1. K2HAsO4·6H2O (Cc): HSE06 electronic part of the relative permittivity (ε_el) 2.13, refraction index 1.46, birefringence magnitude 0.015, sub-gap reflectivity R 0.035, α_e 17.6 Å³ per formula unit
2. CaZrF6 (Cmme): HSE06 electronic part of the relative permittivity (ε_el) 2.32, refraction index 1.52, birefringence magnitude 0.005, sub-gap reflectivity R 0.043, α_e 7.48 Å³ per formula unit
3. NaLa2(CO3)3F (P-6m2): HSE06 electronic part of the relative permittivity (ε_el) 2.85, refraction index 1.69, birefringence magnitude 0.171, sub-gap reflectivity R 0.065, α_e 17.7 Å³ per formula unit
4. Ga2S3 (Imm2): r2SCAN electronic part of the relative permittivity (ε_el) 5.47, ionic contribution to the dielectric constant 3.51, refraction index 2.34, birefringence magnitude 0.055, sub-gap reflectivity R 0.161, α_e 15.7 Å³ per formula unit; vs experimental value: Ga2S3 (β, monoclinic, Cc): size of the birefringence = 0.0239 (single crystal); Ga2S3 (γ, F-43m): electronic permittivity = 5.8 (298 K, infrared reflectivity)
5. KAgCO3 (Pcca): r2SCAN electronic part of the relative permittivity (ε_el) 3.27, ionic contribution to the dielectric constant 2.87, refraction index 1.81, birefringence magnitude 0.048, sub-gap reflectivity R 0.083, α_e 8.84 Å³ per formula unit
6. Ba5Au2O8 (I4/mmm): HSE06 electronic part of the relative permittivity (ε_el) 4.27, refraction index 2.07, birefringence magnitude 0.170, sub-gap reflectivity R 0.121, α_e 32.7 Å³ per formula unit
7. NaHSO4 (P21/c): HSE06 electronic part of the relative permittivity (ε_el) 2.14, refraction index 1.46, birefringence magnitude 0.031, sub-gap reflectivity R 0.035, α_e 5.42 Å³ per formula unit; vs experimental value: NaHSO4 (triclinic, P-1): refractive index = 1.459 (at 589 nm, single value)
8. ScIn3S6 (R3): HSE06 electronic part of the relative permittivity (ε_el) 7.23, refraction index 2.69, birefringence magnitude 0.020, sub-gap reflectivity R 0.210, α_e 35.5 Å³ per formula unit
9. Ca2ScAlSe5 (Cmc21): r2SCAN electronic part of the relative permittivity (ε_el) 6.29, ionic contribution to the dielectric constant 10.9, refraction index 2.51, birefringence magnitude 0.067, sub-gap reflectivity R 0.185, α_e 33.2 Å³ per formula unit
10. BaAgCuS2 (Cmme): r2SCAN electronic part of the relative permittivity (ε_el) 6.74, ionic contribution to the dielectric constant 12.7, refraction index 2.60, birefringence magnitude 0.126, sub-gap reflectivity R 0.197, α_e 17.3 Å³ per formula unit
11. β-LiRhO2: r2SCAN electronic part of the relative permittivity (ε_el) 6.14, ionic contribution to the dielectric constant 17.6, refraction index 2.48, birefringence magnitude 0.000, sub-gap reflectivity R 0.181, α_e 5.74 Å³ per formula unit
12. BiFeO3 (P4mm): HSE06 electronic part of the relative permittivity (ε_el) 5.82, refraction index 2.41, birefringence magnitude 0.080, sub-gap reflectivity R 0.171, α_e 9.76 Å³ per formula unit; vs experimental value: BiFeO3 (perovskite, R3c): refractive index = 3.22 (at 600 nm, polycrystalline film with some voids, graded-index fit, spectroscopic ellipsometry); BiFeO3 (R3c): size of the birefringence = 0.34 (at 550 nm, optically negative, 297 K, retardation measured on an oblique cut)
13. phase Egg (AlSiO3(OH)): r2SCAN electronic part of the relative permittivity (ε_el) 3.04, ionic contribution to the dielectric constant 6.49, refraction index 1.74, birefringence magnitude 0.024, sub-gap reflectivity R 0.073, α_e 5.21 Å³ per formula unit; vs experimental value: AlSiO3(OH) (pianlinite): refractive index = 1.539 (at 589 nm, single value)
14. LiHSO4 (P21/c): HSE06 electronic part of the relative permittivity (ε_el) 2.21, refraction index 1.49, birefringence magnitude 0.048, sub-gap reflectivity R 0.038, α_e 5.21 Å³ per formula unit
15. BaSr2V2O8 (R-3m): r2SCAN (remark: has imaginary modes) electronic part of the relative permittivity (ε_el) 3.64, refraction index 1.91, birefringence magnitude 0.001, sub-gap reflectivity R 0.097, α_e 21.1 Å³ per formula unit, highest LO frequency of the IR-active modes 928 1/cm
16. Bi3AsS6 (Cmc21): r2SCAN and r2SCAN+rVV10 electronic part of the relative permittivity (ε_el) 11.5, ionic contribution to the dielectric constant 29.7, refraction index 3.38, birefringence magnitude 0.199, sub-gap reflectivity R 0.296, α_e 47.4 Å³ per formula unit
17. Tl2Zn(H2P2O7)2·2H2O (P-1): r2SCAN electronic part of the relative permittivity (ε_el) 2.65, ionic contribution to the dielectric constant 5.59, refraction index 1.63, birefringence magnitude 0.036, sub-gap reflectivity R 0.057, α_e 31.4 Å³ per formula unit
18. YAg3Sc2S6 (C2/m): r2SCAN (remark: has imaginary modes) electronic part of the relative permittivity (ε_el) 6.90, refraction index 2.63, birefringence magnitude 0.171, sub-gap reflectivity R 0.201, α_e 41.0 Å³ per formula unit, highest LO frequency of the IR-active modes 382 1/cm
19. CuSeO3·2H2O (P212121): HSE06 electronic part of the relative permittivity (ε_el) 2.90, refraction index 1.70, birefringence magnitude 0.024, sub-gap reflectivity R 0.068, α_e 10.3 Å³ per formula unit; vs experimental value: refractive index = 1.732 (chalcomenite, at 589 nm)
20. MgTa2N4 (Cmcm): r2SCAN electronic part of the relative permittivity (ε_el) 10.2, ionic contribution to the dielectric constant 217, refraction index 3.20, birefringence magnitude 0.492, sub-gap reflectivity R 0.274, α_e 14.0 Å³ per formula unit
21. ScPSe2S2 (P-1): r2SCAN and r2SCAN+rVV10 electronic part of the relative permittivity (ε_el) 6.25, ionic contribution to the dielectric constant 3.18, refraction index 2.50, birefringence magnitude 0.478, sub-gap reflectivity R 0.184, α_e 21.6 Å³ per formula unit
22. WSe2 (P-6m2): HSE06 electronic part of the relative permittivity (ε_el) 9.92, refraction index 3.15, birefringence magnitude 1.492, sub-gap reflectivity R 0.268, α_e 12.1 Å³ per formula unit; vs experimental value: WSe2 (P63/mmc): refractive index = 4.5 (at 589 nm, only one index listed); WSe2 (layered, uniaxial, P63/mmc): size of the birefringence = 1.34 (at 1550 nm, optically negative, spectroscopic ellipsometry)
23. Ba2NiIrO6 (Fm-3m): HSE06 electronic part of the relative permittivity (ε_el) 5.85, refraction index 2.42, birefringence magnitude 0.000, sub-gap reflectivity R 0.172, α_e 19.3 Å³ per formula unit
24. Cs3BAs2 (C2/c): r2SCAN and r2SCAN+rVV10 electronic part of the relative permittivity (ε_el) 4.47, ionic contribution to the dielectric constant 3.83, refraction index 2.11, birefringence magnitude 0.399, sub-gap reflectivity R 0.128, α_e 29.4 Å³ per formula unit